With r²SCAN+rVV10, we obtain for SrGaSiH (space group P3m1, no. 156) a theoretical energy gap of 0.7 eV.

With PBEsol+D3(BJ), we obtain for indium monotelluride (space group C2/m, no. 12) (under biaxial strain of -4.5% in the (001) plane) a theoretical energy gap of 0.1 eV. In experiments on unstrained InTe (tetragonal TlSe-type, I4/mcm), the band gap is 0.4 eV (77 K, scanning tunnelling spectroscopy).

With r²SCAN+U, we obtain for the iron aluminum chromium oxide FeAl2CrO6 (space group Pc, no. 7) a theoretical energy gap of 2.5 eV.

With HSE, we obtain for the lithium beryllium aluminum nitride LiBe4Al3N6 (space group P-3m1, no. 164) a theoretical energy gap of 5.0 eV.